Calculated properties

r2SCAN+rVV10 run on potassium tetrabromozincate in P2₁ finished: volume per atom = 32.0 Å^3/atom [observed: volume = 32.63 Å³/atom (144 K, diffraction)]
r2SCAN run on Am₂LiCsO₄ in Cmcm finished: volume per atom = 16.4 Å^3/atom
r2SCAN run on Mg₂Ca₂Sr₂SbAsP₂ in Cm finished: volume per atom = 26.8 Å^3/atom
r2SCAN run on Pd₆MnSb in P4/mmm finished: volume per atom = 15.5 Å^3/atom
GFN1-xTB (tight binding) run on tin in Cmcm, +3% biaxial strain in the (001) plane finished: volume per atom = 38.1 Å^3/atom [observed: unstrained Sn (I41/amd): volume = 27.05 Å³/atom (diffraction)]
r2SCAN+D3(BJ) run on Bi2Te3-type indium(III) telluride, +1.5% uniaxial strain along [11-20] finished: volume per atom = 31.0 Å^3/atom [observed: unstrained In2Te3 (F-43m): volume = 35.18 Å³/atom (diffraction)]
r2SCAN run on NbCuF₆ in R3̄ finished: volume per atom = 13.7 Å^3/atom
r2SCAN+rVV10 run on Bi₃Sr₆O in Cmc2₁ finished: volume per atom = 39.1 Å^3/atom
r2SCAN run on Au₄Fe in I4/m finished: volume per atom = 16.7 Å^3/atom
r2SCAN run on IrAlPbO₆ in P3̄1c finished: volume per atom = 11.3 Å^3/atom
r2SCAN run on Y₂Sr₂O₅ in Pnma finished: volume per atom = 16.9 Å^3/atom
PBEsol run on TiRu₂HfO₈ in Cmmm finished: volume per atom = 10.9 Å^3/atom
r2SCAN run on SrNb₂O₁₁P₂ in R3̄m finished: volume per atom = 13.9 Å^3/atom
r2SCAN run on BiKP₂S₆ in P2₁ finished: volume per atom = 25.1 Å^3/atom [observed: volume = 24.25 Å³/atom (293 K, diffraction)]
PBEsol run on SnBi₂ZnO₆ in R3 finished: volume per atom = 13.4 Å^3/atom
r2SCAN+rVV10 run on C₂H₆ClCuSe in P2₁/c finished: volume per atom = 11.6 Å^3/atom